First-principles data

formula  space group  system  functional  remark  result  experiment
beta-O  R-3m  -  HSE06+D3(BJ)  -  largest spin moment on one atom 0.833 μB  -
CsCoCl3  P63/mmc  +1.5% biaxial strain in the (0001) plane  HSE03  -  largest spin moment on one atom 2.666 μB  unstrained CsCoCl3 (P63/mmc): ordered moment = 3.11 μB (single crystal, for Co, neutron diffraction)
InFeCl6  P-1, No. 2  -  PBEsol  doubtful: the result may have an error that comes from the set-up or the analysis  largest spin moment on one atom 3.786 μB  -
MnBAsO  Pmc21  -  r²SCAN  -  largest spin moment on one atom 3.820 μB  -
Sc2MnAuC  P4/mmm, No. 123  -  HSE03  not the ground state; doubtful  largest spin moment on one atom 3.235 μB  -
VInSbF6  P3, No. 143  +2% biaxial strain in (0001), no Poisson relaxation  PBEsol+U+SOC  -  largest spin moment on one atom 2.723 μB; largest orbital moment on one atom, in size 0.052 μB  -
K2UF6  P-62m  (10-10) surface, 22.7 Å film  HSE06  -  largest spin moment on one atom 1.966 μB  -
CdMoF6  R-3  -  HLE16  -  largest spin moment on one atom 1.951 μB  -
Fe2BiSbO8  Immm, No. 71  uniaxial strain ∥ [100]: +0.8%  r2SCAN+rVV10  -  largest spin moment on one atom 4.046 μB; energy relative to the unstrained cell 0.659 meV/atom; uniaxial stress, positive in tension 2.291 GPa  -
Rh5Co  P2/m  spins 120° spiral  PBEsol  -  largest spin moment on one atom 1.507 μB; energy relative to the parallel start 6.513 meV per Co atom  -
TiTaCr2N4  Pmm2, No. 25  pressure: 4.5 GPa  HSE06  doubtful  largest spin moment on one atom 2.662 μB  -
W2V2STe7  P3m1, No. 156  biaxially strained by -1% in the (0001) plane  HSE06  -  largest spin moment on one atom 1.395 μB  -
Ba2RuTlO6  Fm-3m, No. 225  using the Ba2RuAlO6 cell parameters  v2-sregTM  -  largest spin moment on one atom 1.920 μB  -
VNi2Te6  C2/m, No. 12  pressure: 3 GPa  HSE12s  -  largest spin moment on one atom 1.990 μB  -
CsRb3Ni2O4  Amm2, No. 38  -  BEEF-vdW  -  largest spin moment on one atom 1.204 μB; energy of mixing from Cs2NiO2 and Rb2NiO2 in the I4/mmm structure 6.388 meV/atom  -
MnAl2Te4  I-42m, No. 121  [001], [110] shear strain component = +3.38%  r2SCAN+rVV10  -  largest spin moment on one atom 4.465 μB; energy relative to the unstrained cell 2.278 meV/atom; shear stress 0.692 GPa  -